Calculated properties

* zinc aluminum bismuth telluride (ZnAlBiTe) in P3m1: r2SCAN+rVV10 magnetic moment 0.0 Bohr magnetons per atom
* Y-Ni-Cd compound YNi<sub>4</sub>Cd in F-43m: DFT-r2SCAN magnetic moment 0.1 Bohr magnetons per atom
* Cl2 Co1 Cu3 H6 O6 in P2<sub>1</sub>: r2SCAN+U magnetic moment 0.0 Bohr magnetons per atom
* TiCoCuSn in F-43m: DFT-r2SCAN magnetic moment 0.0 Bohr magnetons per atom
* Al1 Cd1 Sb1 Te1 in Pmn2<sub>1</sub>: r2SCAN+rVV10 magnetic moment 0.0 Bohr magnetons per atom
* nickel palladium chloride (NiPdCl<sub>4</sub>) in P2/m: r2SCAN+U magnetic moment 0.0 Bohr magnetons per atom
* strontium chromium oxide (SrCrO<sub>2</sub>) in P4/mmm, +2% (100) biaxial strain: optPBE-vdW magnetic moment 0.0 Bohr magnetons per atom
* Mo-Fe-Pt compound MoFe<sub>4</sub>Pt<sub>5</sub> in P4/mmm: DFT-r2SCAN magnetic moment 0.0 Bohr magnetons per atom
* Fe-Ni compound FeNi<sub>5</sub> in P4/mmm, (101)-oriented surface, 11.9 Å thick film: HSEsol (remark: doubtful: the cells may be in different spin or electronic states, so their differences needn't come from the stated change) magnetic moment 1.2 Bohr magnetons per atom
* C<sub>16</sub>H<sub>14</sub>CuN<sub>8</sub> in P2<sub>1</sub>/c: r2SCAN+rVV10 magnetic moment 0.0 Bohr magnetons per atom
* vanadium(II) selenide in P6<sub>3</sub>/mmc, -2% axial strain in the [0001] direction: DFT-PBEsol (remark: not the ground state) magnetic moment 1.0 Bohr magnetons per atom
* CuScS2 in P3m1: r2SCAN+rVV10 magnetic moment 0.0 Bohr magnetons per atom
* Zr-Au-In compound Zr<sub>16</sub>Au<sub>17</sub>In<sub>15</sub> in Fmm2: DFT-r2SCAN magnetic moment 0.0 Bohr magnetons per atom
* V2Mn3Al in Cmmm: DFT-r2SCAN (remark: doubtful) magnetic moment 0.7 Bohr magnetons per atom
* Y-Co-In compound Y<sub>2</sub>Co<sub>2</sub>In in P4/mbm: HISS (remark: doubtful: it relaxed to a cell whose proportions differ from the given one's by over 8%) magnetic moment 0.5 Bohr magnetons per atom
* Mo2B3 in P63/mmc: DFT-r2SCAN magnetic moment 0.0 Bohr magnetons per atom
* Zr-Ta-Mn compound ZrTaMn<sub>2</sub> in Cmmm: DFT-r2SCAN magnetic moment 0.1 Bohr magnetons per atom
* Ti-Zr-Co compound Ti<sub>2</sub>ZrCo<sub>3</sub> in P4/mmm, cell parameters taken from Hf<sub>2</sub>ZrCo<sub>3</sub>: DFT (LDA) (remark: doubtful) magnetic moment 0.0 Bohr magnetons per atom
* La3AgSn2 in Pnma: DFT-r2SCAN magnetic moment 0.3 Bohr magnetons per atom
* B19 TiAu in Pmma: rMS-RPBEl magnetic moment 0.5 Bohr magnetons per atom
* V-Fe-Ga compound V<sub>3</sub>Fe<sub>2</sub>Ga<sub>2</sub> in R-3m: DFT-r2SCAN magnetic moment 0.0 Bohr magnetons per atom
* Ni2CoPb in F-43m, on the lattice of Ni2CoSn: MGGAC magnetic moment 0.5 Bohr magnetons per atom
* SrAg2Au in I4/mmm: r2SCAN-L magnetic moment 0.0 Bohr magnetons per atom
* lithium magnesium silicide (Li<sub>12</sub>Mg<sub>3</sub>Si<sub>4</sub>) in I-43d: DFT-r2SCAN magnetic moment 0.0 Bohr magnetons per atom
* niobium gallium silicide (NbGaSi) in Cmcm: r2SCAN+D4 magnetic moment 0.0 Bohr magnetons per atom
* Ni2 Sb2 Se5 in P-3m1: r2SCAN+rVV10 magnetic moment 0.0 Bohr magnetons per atom
* Ag2 Ge1 Hg1 Te4 in I-42m: r2SCAN+D4 magnetic moment 0.0 Bohr magnetons per atom
* MnCo2Sn in Fm-3m: HSE12s magnetic moment 1.8 Bohr magnetons per atom [experiment: saturation moment per atom 1.27 μB (saturation magnetisation)]
* BaCe(CO3)2F in R-3m: r2SCAN+U magnetic moment 0.1 Bohr magnetons per atom
* In-Ni compound InNi<sub>4</sub> in Immm, cell parameters taken from PtNi<sub>4</sub>: DFT-PBEsol magnetic moment 0.2 Bohr magnetons per atom
* As24 O41 V2 in P222: DFT-r2SCAN magnetic moment 0.0 Bohr magnetons per atom
* scandium vanadium boride (Sc<sub>2</sub>VB<sub>6</sub>) in P6/mmm: DFT-r2SCAN magnetic moment 0.0 Bohr magnetons per atom